DFT results

Formula	Space group	Case	Method	Result	experiment
Cu2ThSe3	Cmc21, orthorhombic	-	r2SCAN+rVV10	ρ_calc 7.98 g/cm^3; energy relative to competing phases 48 meV per atom; cohesive energy 4.85 eV per atom	-
pyrite-type FeTe2	-	-	GGA-PBEsol	ρ_calc 8.761 g/cm^3; average nearest-neighbor distance ⟨dNN⟩ 2.548 angstrom; lattice constant a 6.178 angstrom; average distance from the Te site to its 4 nearest neighbors 2.621 angstrom	a = 6.294 Å; FeTe2 (frohbergite, Pnnm): density = 8.057 g/cm³ (calculated from X-ray cell)
CrIr	Pmma, orthorhombic	non-spin-polarized	r²SCAN	ρ_calc 15.83 g/cm^3; cohesive energy 5.40 eV per atom; Fermi-level density of states 0.82 per eV per atom	-
GaSi2P	Pmm2	-	r²SCAN	ρ_calc 3.22 g/cm^3; energy relative to competing phases 16 meV per atom; cohesive energy 4.14 eV per atom	-
LiMgCuSi2	R3m, rhombohedral	-	GGA-PBE	ρ_calc 3.06 g/cm^3; energy relative to competing phases 140 meV per atom; cohesive energy 3.21 eV per atom; Fermi-level density of states 0.37 per eV per atom	-
CdPbS2	P-4m2, tetragonal	-	GGA-PBEsol	ρ_calc 5.403 g/cm^3; average nearest-neighbor distance ⟨dNN⟩ 2.616 angstrom; lattice constant a 4.315 angstrom; length of lattice vector c 6.334 angstrom; average distance from the Pb site to its 4 nearest neighbors 2.816 angstrom	-
BaMgGe	Pnma	-	GGA-PBE	ρ_calc 4.49 g/cm^3; cohesive energy 2.88 eV per atom; Fermi-level density of states 0.02 per eV per atom	BaMgGe (anti-PbFCl type, P4/nmm): density = 4.56 g/cm³ (from cell volume, X-ray)
Sc2BeSi3	P6/mmm, hexagonal	-	r²SCAN	ρ_calc 3.23 g/cm^3; cohesive energy 4.89 eV per atom; Fermi-level density of states 0.18 per eV per atom	-
K2Rh3S6	P-31m, trigonal	-	r²SCAN	ρ_calc 4.02 g/cm^3; energy relative to competing phases 22 meV per atom	-
PrBiTe	P4/nmm	-	r²SCAN	ρ_calc 8.20 g/cm^3; energy relative to competing phases -73 meV per atom; Fermi-level density of states 0.10 per eV per atom	-
Y5Ni2Tl	I4/mcm, tetragonal	-	r²SCAN	ρ_calc 6.41 g/cm^3; energy relative to competing phases 28 meV per atom; cohesive energy 4.34 eV per atom	-
RaAgO2	P4/mmm, tetragonal	-	r²SCAN	ρ_calc 8.51 g/cm^3; energy relative to competing phases -8 meV per atom; cohesive energy 4.01 eV per atom; Fermi-level density of states 0.15 per eV per atom	-
Zr2TcAg	Fm-3m, cubic	-	GGA-PBE	ρ_calc 8.49 g/cm^3; energy relative to competing phases 60 meV per atom; cohesive energy 5.64 eV per atom; Fermi-level density of states 0.84 per eV per atom	-
Zn2P2Se6	R-3, rhombohedral	-	r2SCAN+rVV10	ρ_calc 4.86 g/cm^3; energy relative to competing phases -14 meV per atom; cohesive energy 3.05 eV per atom	-
wurtzite GaSb	P63mc, hexagonal	-	r2SCAN+rVV10	ρ_calc 5.59 g/cm^3; energy relative to competing phases 12 meV per atom; cohesive energy 3.11 eV per atom	GaSb (F-43m): cohesive energy = 134 kcal/mol; GaSb (cubic, F-43m): density = 5.613 g/cm³ (298 K)
KCuMnO4	P21/m, monoclinic	-	r2SCAN+U	ρ_calc 4.01 g/cm^3	-
Ga2TeSe2	Cc	-	r²SCAN	ρ_calc 5.09 g/cm^3; energy relative to competing phases 31 meV per atom; cohesive energy 3.19 eV per atom	-
BaPdCl6	C2/c, monoclinic	-	r2SCAN+rVV10	ρ_calc 3.57 g/cm^3; cohesive energy 3.36 eV per atom	-
Ag2OsBr6	R-3, rhombohedral	-	r²SCAN	ρ_calc 5.78 g/cm^3; energy relative to competing phases -4 meV per atom; cohesive energy 2.77 eV per atom	-
Sr2Ir2In	C2/c, monoclinic	-	r²SCAN	ρ_calc 9.01 g/cm^3; cohesive energy 4.49 eV per atom; Fermi-level density of states 0.54 per eV per atom	-
Hf2Ta5Co6	R-3m, rhombohedral	-	r²SCAN	ρ_calc 14.32 g/cm^3; energy relative to competing phases 95 meV per atom; cohesive energy 6.39 eV per atom; Fermi-level density of states 0.79 per eV per atom	-
Hg5O	P-3m1	-	r2SCAN+rVV10	ρ_calc 13.86 g/cm^3; cohesive energy 1.18 eV per atom; Fermi-level density of states 0.38 per eV per atom	-
LiBiO2	Ibam, orthorhombic	-	r²SCAN	ρ_calc 7.01 g/cm^3; energy relative to competing phases 12 meV per atom; cohesive energy 3.98 eV per atom	-
Ti4ON3	Pm-3m, cubic	-	GGA-PBE	ρ_calc 5.38 g/cm^3; cohesive energy 6.88 eV per atom; Fermi-level density of states 0.49 per eV per atom	-